Within PW91, PdTiSi in P4/nmm, tetragonal is found to have a density of electronic states g(E) within roughly 0.2 eV on either side of the Fermi level of 0.732 states/eV per atom. hcp strontium in P6_3/mmc, hexagonal was studied in AM05, where its density of electronic states g(E) within roughly 0.2 eV on either side of the Fermi level equals 1.351 states/eV per atom and its Fermi velocity averaged over the Fermi surface equals 2.554 10⁵ m/s. MgCu2-type Al2Sr in Fd-3m, cubic was studied in PBE, where its density of electronic states g(E) within roughly 0.2 eV on either side of the Fermi level equals 0.515 states/eV per atom. L12 scandium trialuminide was studied in r²SCAN, where its density of electronic states g(E) within roughly 0.2 eV on either side of the Fermi level equals 0.290 states/eV per atom. AlB2-type zirconium boride (under 5 GPa pressure) was studied in r²SCAN, where its density of electronic states g(E) within roughly 0.2 eV on either side of the Fermi level equals 0.093 states/eV per atom, its intraband plasma frequency ωp (isotropic average) equals 4.621 eV, its in-plane Drude plasma frequency equals 4.688 eV, its ħω_p,c equals 4.482 eV, its direction-averaged ρλ equals 22.41 10⁻¹⁶ Ω m² and its product of resistivity and electron mean free path in the ab plane equals 21.78 10⁻¹⁶ Ω m². Within PBE, CoSrOS in Pmmm, orthorhombic is found to have a density of electronic states g(E) within roughly 0.2 eV on either side of the Fermi level of 0.675 states/eV per atom, a Fermi velocity averaged over the Fermi surface of 3.256 10⁵ m/s, a spin polarization ratio near the Fermi energy of -76.49 % and a maximum spin magnetic moment on a single atom of 1.829 μB. Al3Ir in P6_3/mmc, hexagonal (-3% equibiaxial strain in (0001)) was studied in PBEsol, where its density of electronic states g(E) within roughly 0.2 eV on either side of the Fermi level equals 0.236 states/eV per atom, its total energy per atom referenced to zero strain equals 40.40 meV atom⁻¹ and its average of the two in-plane principal stresses (tension taken as positive) equals -15.11 GPa. Within PBEsol, SnCo in Pm-3m, cubic is found to have a density of electronic states g(E) within roughly 0.2 eV on either side of the Fermi level of 0.954 states/eV per atom, a spin polarization ratio near the Fermi energy of -59.08 %, a maximum spin magnetic moment on a single atom of 0.646 μB, an intraband plasma frequency ωp (isotropic average) of 4.900 eV and a direction-averaged ρλ of 9.644 10⁻¹⁶ Ω m². RhO2 in P42/mnm was studied in PBEsol, where its density of electronic states g(E) within roughly 0.2 eV on either side of the Fermi level equals 0.594 states/eV per atom, its intraband plasma frequency ωp (isotropic average) equals 3.719 eV, its in-plane Drude plasma frequency equals 3.897 eV, its ħω_p,c equals 3.333 eV, its direction-averaged ρλ equals 11.13 10⁻¹⁶ Ω m² and its product of resistivity and electron mean free path in the ab plane equals 10.64 10⁻¹⁶ Ω m². Within PBE, L12 LaPd3 in Pm-3m (-3.6% biaxial strain in the (001) plane) is found to have a density of electronic states g(E) within roughly 0.2 eV on either side of the Fermi level of 0.264 states/eV per atom and a Fermi velocity averaged over the Fermi surface of 6.988 10⁵ m/s. ε-Ti2N in P42/mnm (+2.4% uniaxial strain along [110]) was studied in LDA, where its density of electronic states g(E) within roughly 0.2 eV on either side of the Fermi level equals 0.482 states/eV per atom, its total energy per atom referenced to zero strain equals 7.848 meV atom⁻¹ and its uniaxial tensile stress (negative in compression) equals 9.093 GPa. anti-CdI2-type ditantalum carbide (-3.6% equibiaxial strain in (0001)) was studied in RPBE, where its density of electronic states g(E) within roughly 0.2 eV on either side of the Fermi level equals 0.219 states/eV per atom, its total energy per atom referenced to zero strain equals 67.38 meV atom⁻¹ and its average of the two in-plane principal stresses (tension taken as positive) equals -22.30 GPa. γ-molybdenum monocarbide in P-6m2, hexagonal was studied in PBEsol, where its density of electronic states g(E) within roughly 0.2 eV on either side of the Fermi level equals 0.208 states/eV per atom, its Fermi velocity averaged over the Fermi surface equals 5.781 10⁵ m/s, its intraband plasma frequency ωp (isotropic average) equals 4.294 eV, its in-plane Drude plasma frequency equals 4.451 eV, its ħω_p,c equals 3.961 eV and its direction-averaged ρλ equals 16.10 10⁻¹⁶ Ω m². Within r²SCAN, wolfram (-2% equibiaxial strain in (001)) is found to have a density of electronic states g(E) within roughly 0.2 eV on either side of the Fermi level of 0.406 states/eV per atom, a Fermi velocity averaged over the Fermi surface of 8.777 10⁵ m/s, an intraband plasma frequency ωp (isotropic average) of 7.771 eV, an in-plane Drude plasma frequency of 7.863 eV, a ħω_p,c of 7.582 eV and a direction-averaged ρλ of 8.342 10⁻¹⁶ Ω m². In the lab, W (Im-3m) shows a product of resistivity and mean free path of 10.1 10⁻¹⁶ Ω m² (film, by Fuchs' model, Fuchs-Sondheimer fit of resistivity against thickness). In the lab, unstrained W (Im-3m) shows a plasma energy of 6.2 eV (295 K, Drude fit), a plasma energy of 6.41 eV (Drude fit by eye to infrared optical constants) and a plasma energy of 7 eV (infrared surface-wave interferometry). TiSTe in R3m, rhombohedral (under 2 GPa pressure) was studied in LDA, where its density of electronic states g(E) within roughly 0.2 eV on either side of the Fermi level equals 0.696 states/eV per atom and its Fermi velocity averaged over the Fermi surface equals 1.786 10⁵ m/s. hcp rhenium in P6_3/mmc, hexagonal (-2.4% equibiaxial strain in (0001)) was studied in PBEsol, where its density of electronic states g(E) within roughly 0.2 eV on either side of the Fermi level equals 0.729 states/eV per atom, its intraband plasma frequency ωp (isotropic average) equals 8.374 eV, its in-plane Drude plasma frequency equals 7.685 eV, its ħω_p,c equals 9.605 eV, its direction-averaged ρλ equals 5.405 10⁻¹⁶ Ω m² and its product of resistivity and electron mean free path in the ab plane equals 6.479 10⁻¹⁶ Ω m².